| Crystal | Space group | Case | Method | Result | measured |
|---|---|---|---|---|---|
| In2AsN | P4/mmm | at 4 GPa | HSE06 hybrid DFT | lowest zone-center optical phonon frequency (negative if imaginary) -186.2 cm^-1 | - |
| Cmcm LaRh(010) on P42/mnm SnO2(110) | - | - | r²SCAN+rVV10 | closest atomic contact across the interface 2.29 Å; interfacial dipole energy -3.15 eV | - |
| rhombohedral BaMgAu2(11-20) surface | R-3m | 14.1 Å film | r2SCAN meta-GGA | average nearest-neighbor distance 2.908 Å; slab thickness d between the centres of the outermost atoms 11.85 Å; shortest interatomic distance d_min 2.720 Å | - |
| monoclinic Y4N2Se2S | C2/m | - | r2SCAN meta-GGA | E_f -2.17 eV per atom | - |
| trigonal MnTi2Te6 | P-3m1 | - | r²SCAN+rVV10 | manganese 3d occupation number per atom 5.5; mean energy of the filled manganese 3d states measured from the Fermi level -3.61 eV; titanium 3d occupation number per atom 2.8; mean energy of the filled titanium 3d states measured from the Fermi level -2.39 eV; tellurium 5s occupation number per atom 1.9; mean energy of the filled tellurium 5s states measured from the Fermi level -11.32 eV | - |
| hexagonal ZnHf4N3 | P6_3/mmc | v_N[0], N-rich | r2SCAN meta-GGA | energy of formation 3.58 eV | - |
| fcc copper | - | -2% uniaxial strain along [001] | AM05 | density of states N(E) averaged over approximately EF ± 0.2 eV 0.295 states/eV per atom; ⟨vF⟩ 11.00 10⁵ m/s; direction-averaged Drude plasma frequency 9.145 eV; ab-plane unscreened plasma frequency 9.158 eV; intraband plasma energy for polarisation parallel to the c axis 9.119 eV; directionally averaged resistivity–mean free path product 6.506 10⁻¹⁶ Ω m² | unstrained Cu (Fm-3m): plasma energy 8.88 eV (Drude fit to measured dielectric function), plasma energy 8.8 eV (Drude fit to optical data) |
| SrSnSi3O9 | P-6c2 | at 600 K | r2SCAN meta-GGA | intragranular κ_lat along the a axis (grain size 100 nm) 1.6 W m⁻¹ K⁻¹; lattice thermal conductivity along the b axis within a single 100 nm grain 1.6 W m⁻¹ K⁻¹; grain-interior phonon thermal conductivity parallel to c at 100 nm grain size 2.3 W m⁻¹ K⁻¹ | - |
| tetragonal Ti2FeCu | P4/mmm | - | r2SCAN meta-GGA | net spin moment 0.06 Bohr magnetons per atom | - |
| rhombohedral Ta2PtAl3 | R-3m | - | PET-MAD-S 1.6 (machine-learned potential) | Voigt–Reuss–Hill shear modulus 112.9 GPa; E_Hill 280.2 GPa; single-crystal elastic constant C11 321.9 GPa; single-crystal elastic constant C12 96.88 GPa; single-crystal elastic constant C13 102.6 GPa; single-crystal elastic constant C33 380.8 GPa | - |
| Ca2Pd3CuAs4 | P-4m2 | - | r2SCAN meta-GGA | Vzz at the Ca nucleus 0.72 ×10²¹ V/m²; calcium electric field gradient (EFG) asymmetry parameter 0.29; absolute value of the nuclear quadrupole coupling constant of calcium 0.713 MHz; Ca NQR frequency ν_NQR (highest line) 0.152 MHz; Vzz at the Cu nucleus 0.32 ×10²¹ V/m²; copper electric field gradient (EFG) asymmetry parameter 0.00 | - |
| monoclinic AgCdGaSe3 | Cm | on the lattice of AgCdInSe3 | r2SCAN meta-GGA | lowest zone-center optical phonon frequency (negative if imaginary) 36.25 cm^-1 | - |